Simulation summary

Task: estimate the r2SCAN+U result for AgCoF3 (silver cobalt fluoride) (space group No. 167).
Answer: ρ_calc 5.92 g cm⁻³

Q: What does DFT (r2SCAN) give for the Mg-Pd-Sn compound MgPd3Sn3 (space group No. 148)?
A: The ħω_p (intraband, unscreened) is 4.95 eV, the smallest principal value of unscreened ħω_p is 4.56 eV, the lowest volume plasmon energy Ep is 12.78 eV, the solar absorptance αs (opaque) is 43 %, the visible transmittance T_vis at a film thickness of 10 nm is 19 % and the spectral extent of optical hyperbolicity is 0.00 eV.

Task: estimate the r2SCAN+rVV10 result for CsRbCdCl4 (cesium rubidium cadmium chloride) (space group No. 107).
Answer: energy separation ΔE to the next valence band 0.00 eV

Q: What does DFT (r2SCAN) give for Mg5Ag4In (space group P4/mmm) (remark: metallic, and in good metals electrons carry most of the heat)?
A: The Pugh ratio (K/G) is 2.69, the speed of sound (longitudinal) is 4.02 km s⁻¹, the transverse wave speed cT is 2.00 km s⁻¹, the average speed of sound is 2.25 km s⁻¹, the Debye temperature θD is 251 K and the glass limit of κ_lat is 0.63 W/(m K).

Task: estimate the r2SCAN+rVV10 result for ZrN (zirconium nitride) (space group No. 164).
Answer: ρ_calc 7.28 g cm⁻³, ΔE vs. competing phases 46 meV per atom, cohesive energy of the solid 7.38 eV atom⁻¹ and density of states at the Fermi level 0.27 per eV per atom
Experimentally, ZrN (Fm-3m) has a density of 7.1 g/cm³ (listed as bulk density). Experimentally, ZrN (NaCl type, Fm-3m) has a cohesive energy of 7.52 eV per atom.

Task: estimate the DFT (r2SCAN) result for W3B (tungsten boride) (space group No. 63).
Answer: mean atomic volume 13.2 Å^3/atom

Q: What does AM05 give for LaSF (space group No. 194)?
A: The mean atomic volume is 19.1 Å^3/atom.
Measurements on LaSF (P4/nmm) find a volume of 19.09 Å³/atom (diffraction).

Q: What does DFT (r2SCAN) give for Ag2Zn7Ga2 (space group C2/m)?
A: The electric field gradient Vzz at Ag is 1.98 ×10²¹ V/m², the asymmetry parameter η of the Ag EFG tensor is 0.18, the electric field gradient Vzz at Ga is 3.83 ×10²¹ V/m², the asymmetry parameter η of the Ga EFG tensor is 0.24, the abs(CQ) for Ga is 15.8 MHz and the highest pure quadrupole resonance frequency of gallium is 7.99 MHz.

Q: What does r2SCAN+rVV10 give for InSnSe3 (space group P-31m)?
A: The In 5s electron count per atom (filled states) is 1.0, the In 5s-band center vs. VBM (occupied states) is -5.68 eV, the In 5p electron count per atom (filled states) is 1.6, the Sn 5s electron count per atom (filled states) is 1.3, the Sn 5s-band center vs. VBM (occupied states) is -7.74 eV and the Sn 5p electron count per atom (filled states) is 2.2.

Task: estimate the r2SCAN with spin–orbit coupling result for mobile holes (h⁺) in DyOF (space group No. 166).
Answer: maximum PF/τ at 300 K 18 ×10¹⁰ W/(m K² s), maximum PF/τ at 600 K 31 ×10¹⁰ W/(m K² s) and maximum PF/τ at 900 K 35 ×10¹⁰ W/(m K² s)

Q: What does r2SCAN+U give for CoPtGa2O6 (cobalt platinum gallium oxide) (space group No. 24)?
A: The ρ_calc is 7.42 g cm⁻³ and the ΔE vs. competing phases is 90 meV per atom.

Task: estimate the DFT (r2SCAN) result for the Ga2AsP (001)/Au3Zn interface.
Answer: interfacial energy σ 0.62 J/m^2

Task: estimate the r2SCAN+U result for YMnO3 (space group P63cm).
Answer: average electron effective mass 1.00 mₑ

Task: estimate the DFT (r2SCAN) result for Y2Zr2O7 (yttrium zirconium oxide) (space group No. 12).
Answer: heat of formation -3.71 eV atom⁻¹
Experimentally, Y2Zr2O7 (Fm-3m) has a formation enthalpy of -985.18 kcal/mol (298 K).

Q: What does PBE0 give for a silicon–zinc defect pair (Si_Al–Zn_Al) in α-Al2O3?
A: The charge-state transition level (2+/1+) referenced to the VBM is 0.61 eV, the charge-state transition level (1+/0) referenced to the VBM is 0.91 eV and the charge-state transition level (0/2-) referenced to the VBM is 7.76 eV.

Q: What does DFT (r2SCAN) give for the Ca-La compound Ca3La (space group No. 129)?
A: The ρ_calc is 2.58 g cm⁻³, the ΔE vs. competing phases is 14 meV per atom and the density of states at the Fermi level is 1.25 per eV per atom.